First-principles data

With r²SCAN with hybrid band edges, we obtain for amorphous B0.8La0.2O1.5 on 4H-SiC (remark: a learned potential made the glass; this method failed a lab check: barrier for electrons) a CBO (B0.8La0.2O1.5 relative to 4H-SiC) of 2.52 eV.
With DFT-r2SCAN, we obtain for Zn2MoO4(TeO3) (P21) an ωLO,max of 942 1/cm.
Calculations on BiRuO4 (C2/c) with DFT-r2SCAN yield a 1D u_rms(Bi) at 0 K of 0.032 angstrom, a 1D u_rms(Ru) at 0 K of 0.030 angstrom and a 1D u_rms(O) at 0 K of 0.057 angstrom.
Calculations on RbBa2SbO5 (Immm) with r²SCAN shifted to the HSE06 gap yield a na(589 nm) of 1.90, a refractive index along the b axis at 589 nm of 1.88 and a nc(589 nm) of 1.92.
With DFT-r2SCAN, we obtain for Mg2Si5N8 (Cc) a total magnetic moment per atom of 0.00 Bohr magnetons per atom.
Calculations on cubic YNiBi (100) on top of tetragonal bismuth oxyiodide (001) with r²SCAN+rVV10 yield a W_sep of 0.70 J/m2 and a shortest interatomic distance across the interface of 2.64 angstrom.
Calculations on Y2GeSe4 (Fd-3m) with r²SCAN+rVV10 yield an E_hull of 92 meV/atom, an atomization energy per atom of 4.91 eV/atom and a density ρ of 4.67 g/cc.
Calculations on alpha-GeS with rev-vdW-DF2 yield a V/N of 20.9 Å³/atom. When GeS (Pnma) is measured, the volume is 20.48 Å³/atom (diffraction).
With DFT-HSE06, we obtain for Cs2InSb (P2_1/m) a theoretical band gap of 0.79 eV.
With DFT-r2SCAN, we obtain for MnIrSi3 (Pbcn) (temperature: 300) a lattice contribution to the c-axis thermal conductivity at 300 K from Boltzmann transport theory at the r2SCAN level of 5.43 W m⁻¹ K⁻¹.
With r²SCAN+rVV10, we obtain for C5H4BrCl2CuN (C2/c) an E_hull of 272 meV/atom, an atomization energy per atom of 4.51 eV/atom and a density ρ of 2.36 g/cc.
With r²SCAN + spin-orbit coupling, we obtain for TlTiVO6 (P42nm) a spin splitting ΔEVB of 0.00 meV and a spin splitting ΔCB of 0.00 meV.
Calculations on AgAuSe (P2_1) with r²SCAN+rVV10 yield an avg. on-site spring constant k of Ag of 68 N/m, an avg. on-site spring constant k of Au of 116 N/m and an avg. on-site spring constant k of Se of 119 N/m.
Calculations on LiB2N2H11 (P21/c) with r²SCAN+rVV10 and r²SCAN yield a Frohlich coupling strength for holes of 6.91 and a mean energy of the longitudinal polar phonons of 53 meV.
Calculations on hole-type charge carriers in CrVO4-type InVO4 with HSE06 + spin-orbit coupling yield a 300 K Seebeck coefficient when doped to 1e+18 carriers per cubic centimeter of 571 uV/K, a 300 K Seebeck coefficient when doped to 1e+19 carriers per cubic centimeter of 375 uV/K, a 300 K Seebeck coefficient when doped to 1e+20 carriers per cubic centimeter of 204 uV/K and a 300 K Seebeck coefficient when doped to 1e+21 carriers per cubic centimeter of 120 uV/K.
Calculations on NaLiCuAsS4 (I-4) with r²SCAN+rVV10 yield a ΔHf of -0.71 eV/atom.